DFT results

| Formula | Symmetry | Case | Functional | Remark | Result | measured |
|---|---|---|---|---|---|---|
| CsRbInGaO4 | I-4 | at 3 GPa | DD-r²SCANH+SOC | - | calculated lowest direct band-gap energy E_dir 5.571 eV | - |
| FeNiPt2 | P4/mmm | - | r2SCAN meta-GGA | - | bulk modulus 232 GPa | - |
| K2Pb2O3 | I2_13 | - | HSE06 hybrid DFT | - | volume per atom 22.1 Å3/atom | volume = 21.31 Å³/atom (diffraction) |
| C14H13N5O5 | P-1 | S on O's site, site 2i at 0.35 0.43 0.18, in equilibrium with the phases into which the crystal would decompose | r²SCAN+rVV10 with HSE06 band edges | Its formation energy is below zero at every Fermi level, so either the crystal takes up this defect in bulk, or a competing phase that would limit it isn't listed | formation energy (charge 0, Fermi level at VBM) -0.48 eV; formation energy (charge -1, Fermi level at VBM) 2.29 eV | - |
| Sc4NbN5 | Immm | - | r2SCAN meta-GGA | - | partial DOS of Sc 3d states at E_F per eV and Sc atom 0.12; partial DOS of Nb 4d states at E_F per eV and Nb atom 0.95; partial DOS of N 2p states at E_F per eV and N atom 0.077 | - |
| VO2F (vanadium dioxyfluoride) | Cc | evaluated at temperature T = 300 K | r2SCAN meta-GGA | - | median phonon group velocity (heat-carrying modes, minimum-κ direction) 2.0 km/s; median relaxation time τ of the heat carriers in the most thermally resistive direction 1.9 ps | - |
| PrPd2Cu3 | Imm2 | (112) surface plane | r2SCAN meta-GGA | - | surface formation energy 1.44 J m⁻² | - |
| Ba2ZnSbAs | P21/m | - | r²SCAN+rVV10 | - | E_above_hull 38 meV atom⁻¹; cohesive energy (E_coh) 3.48 eV/atom; mass per unit volume 5.16 g/cm^3; ΔE_f with SOC -1.087 eV/atom | - |
| BaPdGeSi2 | I4mm | - | r2SCAN meta-GGA | - | partial DOS of Ba 5d states at E_F per eV and Ba atom 0.21; partial DOS of Pd 4d states at E_F per eV and Pd atom 0.20; partial DOS of Ge 4s states at E_F per eV and Ge atom 0.027; partial DOS of Ge 4p states at E_F per eV and Ge atom 0.29; partial DOS of Si 3p states at E_F per eV and Si atom 0.35 | - |
| BaGaF5 | P2_12_12_1 | - | HSE06 hybrid DFT | - | calculated direct band gap 8.54 eV; calculated band-gap energy (incl. SOC) 8.53 eV | - |
| Ta2NbWRu2 | Cmmm | -3% uniaxial strain along [001] | r²SCAN+SOC | - | DOS near E_F (about ±0.2 eV) 0.617 states/eV per atom | - |
| BaSr2Fe2O6 | I4/mmm | - | r²SCAN+U | - | highest phonon frequency ω_max 702 cm⁻¹; maximum ω_LO(Γ) 697 cm⁻¹; first moment of the normalized phonon density of states 278 cm⁻¹; Debye temp. (from avg. phonon frequency) 533 K; largest gap in the vibrational density of states (VDOS) 50 cm⁻¹; zero-point energy correction 51.7 meV atom⁻¹ | - |